Crystal; Space group; Case; Theory; Result; measured
Tb2Pd2Sn; P4/mbm; -; DFT (r2SCAN); "ρ 9.84 g cm⁻³; energy above the lowest-energy combination of other phases -13 meV per atom; density of states at the Fermi energy 0.50 per eV per atom"; -
La2PtCu; Pmc21; (010) slab, outermost layer LaPt, subsurface LaPt; DFT (r2SCAN); E_vac − EF 2.74 eV; -
SrSi6; Cmcm; -; DFT (r2SCAN); "resistivity at 300 K with current parallel to a 8.9 μΩ-cm; 300 K resistivity in the b direction 100 μΩ-cm; resistivity ρc at T = 300 K 80 μΩ-cm"; -
CaZrO; I41md; -; DFT (r2SCAN); mean atomic volume 17.8 Å3/atom; -
CoAs2; P21/c; (100) surface, ending in As over Co, from the bulk band edges; hybrid DFT (HSE06); surface electron affinity 4.74 eV; -
cesium tetrafluoromanganate(II); I4/mmm; -; hybrid DFT (HSE06); computed minimum vertical gap between the valence and conduction bands 5.27 eV; -
gamma-TiCu; -; +1.5% biaxial strain in the (110) plane; r2SCAN-L; mean atomic volume 14.5 Å3/atom; unstrained TiCu (P4/nmm): volume = 14.22 Å³/atom (diffraction)
tungstic oxide; Pnma; -; DFT (r2SCAN); "W 5d PDOS per atom integrated over occupied states 3.0; occupied W 5d band center relative to the valence band maximum -4.42 eV; O 2p PDOS per atom integrated over occupied states 4.8; occupied O 2p band center relative to the valence band maximum -2.64 eV"; -
MgGa2; P6/mmm; -; DFT (r2SCAN); "ρ 5.035 g cm⁻³; mean nearest-neighbour (NN) spacing 2.751 Å; lattice constant a 4.527 Å; c-axis lattice parameter 3.042 Å; mean distance d_avg of the 3 nearest atoms from the Ga site 2.614 Å"; -
Mg2Au3; Fdd2; -; DFT (r2SCAN); "plasma frequency ωp 5.57 eV; vF,rms 8.95 ×10⁵ m/s; resistivity–mean free path product (ρλ) 15.0 ×10⁻¹⁶ Ω m²; lowest plasma frequency ωp 5.45 eV; maximum Drude plasma frequency 5.67 eV; ρ × λ (best axis) 14.4 ×10⁻¹⁶ Ω m²"; -
ordered TiCoIrGa0.5Al0.5; P-4m2; -; DFT (r2SCAN); magnetization M 0.00 μ_B/atom; -
Ca2HfO4; Pbca; -; DFT (r2SCAN); "average volume of calcium atoms by Bader partitioning 12.3 Å³; average volume of hafnium atoms by Bader partitioning 9.8 Å³; average volume of oxygen atoms by Bader partitioning 15.4 Å³"; -
Sc3GaAl3; Imm2; -; DFT (r2SCAN); mean atomic volume 19.1 Å3/atom; -
ErMgAg; P-62m; -; DFT (r2SCAN); "volume-normalized absorption cross section of a small nanosphere in water (400–700 nm) 24 μm²/μm³; volume-normalized absorption cross section of a small nanosphere in water (700–1350 nm) 5.5 μm²/μm³"; -
hexagonal chlorapatite Ca5(PO4)3Cl; -; -; DFT (r2SCAN); "P–O nearest-neighbor distance 1.53 Å; Ca–O nearest-neighbor distance 2.29 Å; Ca–Cl nearest-neighbor distance 2.98 Å"; -
ZrPdAl; Cmcm; -; DFT (r2SCAN); "Zr 4d partial density of states at the Fermi level per eV per Zr atom 1.22; Pd 4d partial density of states at the Fermi level per eV per Pd atom 0.28; Al 3p partial density of states at the Fermi level per eV per Al atom 0.35"; -
RaMn3(PO4)3; Imma; -; r2SCAN+U; "principal EFG component Vzz at the Ra site 22.6 ×10²¹ V/m²; Ra quadrupolar asymmetry parameter ηQ 0.08"; -
Mn5Ga2Si; I4/mmm; (114) slab; DFT (r2SCAN); E_vac − EF 4.45 eV; -
GaAlO3; R32; electrons; HSE06 with spin–orbit coupling; "Seebeck coefficient at 300 K and a carrier concentration of 1e+18 cm⁻³ -353 uV/K; Seebeck coefficient at 300 K and a carrier concentration of 1e+19 cm⁻³ -168 uV/K; Seebeck coefficient at 300 K and a carrier concentration of 1e+20 cm⁻³ -48 uV/K"; -
KLi2LaSb2; P-3m1; -; hybrid DFT (HSE06); computed bandgap energy 1.09 eV; -
YGa–Ge (110) interface; -; -; DFT (r2SCAN); specific interfacial energy -0.89 J/m^2; -
C6H4BF3O2; P-1; -; r2SCAN+rVV10; "modulus of rigidity 7.7 GPa; Young's modulus 19.5 GPa; Poisson's ratio σ 0.27; ρ 1.83 g cm⁻³; bulk modulus (K) 12.0 GPa; AU 6.7"; -
ordered Cd0.5Zn0.5Se0.875Te0.125; Pmm2; +4.5% shear strain between [001] and [100]; hybrid DFT (HSE06); computed bandgap energy 1.56 eV; -
Hf2MoAl; Fm-3m; -; DFT (r2SCAN); "position of the reflectivity dip 520 nm; reflectance at the local minimum of the reflection spectrum 45 %"; -
BiAlRuO6; P42nm; -; DFT (r2SCAN); "electron effective mass in the ab plane 0.56 m_e; conduction-band effective mass along c 0.28 m_e"; -
TlHP2O7; P21/c; -; hybrid DFT (HSE06); computed bandgap energy 3.79 eV; -
copper oxyselenite-II; -; at 600 K; DFT (r2SCAN); "κ_lat 2.0 W/m·K; isotope-pure lattice thermal conductivity (LTC) 2.0 W/m·K; κL at 100 nm grain size 1.6 W/m·K; phonon thermal diffusivity 0.64 mm²/s; CV 3.05 MJ/(m³ K); heat-capacity-weighted anharmonic linewidth-to-frequency ratio in percent 4.3"; -
thiospinel NiRh2S4; -; (111) slab, outermost layer Ni, subsurface 4 S; DFT (r2SCAN); E_vac − EF 5.69 eV; -
In2ZrBr6; P21/c; -; r2SCAN+rVV10; mean atomic volume 31.9 Å3/atom; -
magnesium cobalt hydride; I4mm; (100) slab, no spin; DFT (r2SCAN); surface energy σ 0.80 J/m^2; -
Pr3Si2O7Cl3; P21; -; DFT (r2SCAN); single-crystal elastic constant C46 2.6 GPa; -
CePd2Ge2; I4/mmm; -; DFT (r2SCAN); computed bandgap energy 0.00 eV; -